At the PBEsol level, trigonal ordered Hf₁.₅Ti₀.₅CSi (P3m1, #156) shows a volume of 15 Å^3/atom.
At the r2SCAN+D3(BJ)-ATM level, triclinic C₁₀H₆Br₂AgI₄N₂ (P-1, #2) (under an applied pressure of 2 GPa) shows a volume of 16 Å^3/atom.
At the optB88-vdW level, hcp palladium shows a volume of 15 Å^3/atom. In experiments on Pd (Fm-3m), the volume is 14.75 Å³/atom (diffraction).
According to PET-OMat-S (machine-learned potential), orthorhombic ordered In₀.₄Al₀.₆As₀.₆Sb₀.₄ (Imm2, #44) (+0.5% (001) biaxial strain) has a volume of 29 Å^3/atom.